We ran r2SCAN+U on NpCsSbO<sub>6</sub> in Imma and found that its average volume per atom is 17.0 Å³/atom. When IrCo4 in C2/m (-1.6% uniaxial strain along [100]) is calculated with PBEsol, the magnetization M is 1.16 μB per atom. When Pu<sub>2</sub>ScTl<sub>3</sub>Se<sub>6</sub> in C2/m is calculated with HSE06, the theoretical band gap is 1.89 eV. When Sc4MoB4O3 in P-3m1 is calculated with r2SCAN, the shear elastic modulus is 148 GPa and the E is 360 GPa. We ran r2SCAN on Ca3LaZn4 in P4/mmm and found that its interband ε<sub>2</sub> at 0.5 eV is 86, its interband ε<sub>2</sub> at 0.75 eV is 59, its interband ε<sub>2</sub> at 1 eV is 26, its interband ε<sub>2</sub> at 1.25 eV is 17, its interband ε<sub>2</sub> at 1.5 eV is 15 and its interband ε<sub>2</sub> at 2 eV is 16. We ran r2SCAN with HSE06 band edges on Cl on O's site in PoO2 in Fm-3m (in the growth that favours it most) (remark: further charges may be stable) and found that its defect formation energy at mid-gap is 1.86 eV. When the Al<sub>8</sub>Fe<sub>2</sub>La(010) surface in Pbam (terminated by Al over LaAl, Al, Al, Al, Fe, Fe, Al and 3 Al) is calculated with r2SCAN, the surface energy per unit area is 1.62 J m-2. When YAgMgF6 in P42nm is calculated with r2SCAN (remark: signs depend on the cell's orientation), the piezoelectric strain constant d15 is -3.2 pC/N, the piezoelectric strain constant d31 is -1.2 pC/N and the piezoelectric strain constant d33 is 2.1 pC/N. When Zn<sub>3</sub>CuNi<sub>5</sub> in P-62m is calculated with r2SCAN, the DOS(E<sub>F</sub>) is 0.65 per eV per atom. We ran MACE-MPA-0 (machine-learned potential) on Y5AsSb4 in I4/mmm and found that its softest optical mode frequency at q = 0 (negative if unstable) is 39.31 cm^-1. We ran r2SCAN on Ag<sub>3</sub>Cu<sub>2</sub>Pd<sub>2</sub> in Cm and found that its shortest center-to-vertex distance in the Cu coordination polyhedron is 2.685 angstrom and its largest Cu–ligand distance in the first coordination shell is 2.924 angstrom. When ordered Hf<sub>0.125</sub>Zr<sub>0.75</sub>Ti<sub>0.125</sub> in Amm2 is calculated with r2SCAN, the ratio of absorption cross-section to particle volume for a small sphere suspended in water at wavelengths of 400 to 700 nm is 12 μm²/μm³ and the ratio of absorption cross-section to particle volume for a small sphere suspended in water at wavelengths of 700 to 1350 nm is 3.6 μm²/μm³. We ran r2SCAN on Sr4Mg3F14 in P-62m and found that its powder SHG coefficient is 0.02 pm/V, its maximum second-order NLO coefficient d for co-polarized fundamental and SH waves is 0.03 pm/V and its Miller coefficient is 0.015 pm/V. We ran r2SCAN+rVV10 with HSE06 band edges on Cd vacancy in Cd2Ge2As3P in C2 (in the growth that favours it most) (remark: further charges may be stable) and found that its E<sub>f</sub>(q = +2, E<sub>F</sub> = E<sub>VBM</sub>) is 2.51 eV, its E<sub>f</sub>(q = 0, E<sub>F</sub> = E<sub>VBM</sub>) is 2.19 eV and its E<sub>f</sub>(q = -2, E<sub>F</sub> = E<sub>VBM</sub>) is 2.34 eV. When In<sub>2</sub>Li<sub>2</sub>GeS<sub>6</sub> in Cc is calculated with r2SCAN, the max. longitudinal piezo coefficient e is 0.24 C/m2, the piezoelectric coefficient d<sub>33</sub> maximized over crystal orientation is 5.5 pC/N, the maximum piezoelectric strain constant in shear is 10.9 pC/N, the magnitude of the hydrostatic piezoelectric coefficient d<sub>h</sub> is 1.3 pC/N, the largest longitudinal open-circuit electric field per unit uniaxial stress is 69.5 mV m/N and the highest electromechanical coupling constant K² (thickness mode) is 1.2 %. When InNaRb<sub>2</sub>Br<sub>6</sub> in I4/m is calculated with r2SCAN+rVV10, the average atomic basin volume of rubidium from Bader analysis is 30.2 Å3, the average atomic basin volume of sodium from Bader analysis is 9.1 Å3, the average atomic basin volume of indium from Bader analysis is 14.9 Å3 and the average atomic basin volume of bromine from Bader analysis is 39.9 Å3. We ran r2SCAN on Pt<sub>2</sub>NiMg<sub>4</sub> in R-3m and found that its unscreened Drude plasma frequency ħω_p is 4.94 eV, its minimum unscreened ħω_p over polarizations is 4.44 eV, its lowest plasmon energy is 6.92 eV, its plasmonic quality factor −ε<sub>1</sub>/ε<sub>2</sub> at 633 nm is 0.66, its solar absorptivity of the opaque material is 32 % and its luminous transmittance of a 10 nm thick film is 30 %. We ran r2SCAN on MnV<sub>2</sub>B<sub>2</sub> in P4/mbm and found that its nearest-neighbour B–B distance is 1.80 angstrom, its V–B nearest-neighbor distance is 2.22 angstrom and its Mn–B nearest-neighbor distance is 2.23 angstrom. We ran r2SCAN shifted to the HSE06 gap on orthorhombic RbTb2CuS4 in Cmcm, No. 63 (remark: 4f levels left out) and found that its theoretical energy difference ΔE (absorption onset minus band gap) is 0.57 eV, its direct absorption edge (α = 10 μm⁻¹) is 3.66 eV, its absorption coefficient at 589 nm from direct transitions is 0.041 per μm and its ideal PCE at 0.5 μm absorber thickness (direct transitions only) is 10.1 %. When ordered Mg<sub>0.125</sub>Zn<sub>0.875</sub>O in Cm is calculated with r2SCAN+SOC, the 900 K thermoelectric power (TEP) without doping is -688 μV/K. We ran r2SCAN on Al<sub>4</sub>Pt<sub>4</sub>Sr<sub>3</sub> in I-43m and found that its DOS(E<sub>F</sub>) is 0.46 per eV per atom. When ReNiAcO<sub>6</sub> in P312 is calculated with r2SCAN+U, the Ni-projected spin moment magnitude from a calculation with spin-orbit coupling is 1.67 μ_B and the net μ<sub>spin</sub> (SOC) is 2.00 μB per formula unit. We ran r2SCAN on dolomite-type barium titanium borate and found that its shear elastic modulus is 47.4 GPa, its E is 124 GPa, its Poisson's ratio is 0.31, its crystallographic density D<sub>x</sub> is 4.18 g/cm^3, its bulk modulus (K) is 86.0 GPa and its A<sub>U</sub> is 4.3. When ZnCu<sub>2</sub>O<sub>3</sub> in Pmmn is calculated with r2SCAN, the √⟨u²⟩ per Cartesian component for Cu at 0 K is 0.042 angstrom, the √⟨u²⟩ per Cartesian component for Zn at 0 K is 0.045 angstrom and the √⟨u²⟩ per Cartesian component for O at 0 K is 0.057 angstrom. When Ce<sub>2</sub>Te<sub>4</sub>O<sub>11</sub>Cl<sub>2</sub> in P-1 is calculated with HSE06, the theoretical smallest direct gap is 2.82 eV, the theoretical energy gap including spin-orbit interaction is 2.66 eV and the theoretical lowest direct energy gap with spin–orbit effects is 2.68 eV. We ran HSE06 on AgInTe2 in R3m and found that its theoretical band gap is 0.00 eV. In experiments on AgInTe2 (I-42d), the band gap is 1.04 eV. We ran EAM (force field) on Pd<sub>5</sub>Co<sub>4</sub> in I4/mmm and found that its softest optical mode frequency at q = 0 (negative if unstable) is 118.0 cm^-1. We ran r2SCAN on Heusler SnNi<sub>2</sub>U and found that its magnetization M is 0.00 μB per atom. We ran r2SCAN+U on Na2LiMnF6 in P21/c and found that its unsigned quadrupole coupling constant (QCC) of Li is 0.182 MHz, its highest nuclear quadrupole resonance frequency of lithium is 0.093 MHz, its main component V<sub>zz</sub> of the EFG tensor at Mn is -9.15 ×10²¹ V/m², its EFG asymmetry (Mn) is 0.13, its unsigned quadrupole coupling constant (QCC) of Mn is 73.0 MHz and its highest nuclear quadrupole resonance frequency of manganese is 21.8 MHz. When C<sub>8</sub>H<sub>6</sub>ClN<sub>3</sub>O<sub>2</sub>S<sub>4</sub> in P-1 is calculated with r2SCAN+rVV10, the energy above the convex hull is 363 meV per atom, the cohesive energy is 4.61 eV per atom and the crystallographic density D<sub>x</sub> is 1.79 g/cm^3. We ran r2SCAN on Y2ScRh3Ni3In3 in Imm2 and found that its average volume per atom is 17.0 Å³/atom. We ran r2SCAN on IrRhVTa in I-4m2 and found that its tantalum 5d occupation number per atom is 3.9, its E<sub>F</sub>-referenced center of mass of the occupied Ta 5d partial DOS is -3.09 eV, its vanadium 3d occupation number per atom is 3.8, its E<sub>F</sub>-referenced center of mass of the occupied V 3d partial DOS is -2.01 eV, its rhodium 4d occupation number per atom is 8.2 and its E<sub>F</sub>-referenced center of mass of the occupied Rh 4d partial DOS is -3.16 eV.